DFT results

| Formula | Space group | Case | Theory | Average volume per atom [Å³ per atom] | experimental value |
|---|---|---|---|---|---|
| Ca2TiIrO6 | P21/c | - | DFT (r2SCAN) | 11.3 | - |
| trigonal Se | P3121 | +3% uniaxial strain along [11-20] | MACE-MPA-0+D3(BJ) (machine-learned potential) | 29.0 | unstrained Se (P3121): volume = 26.10 Å³/atom (diffraction) |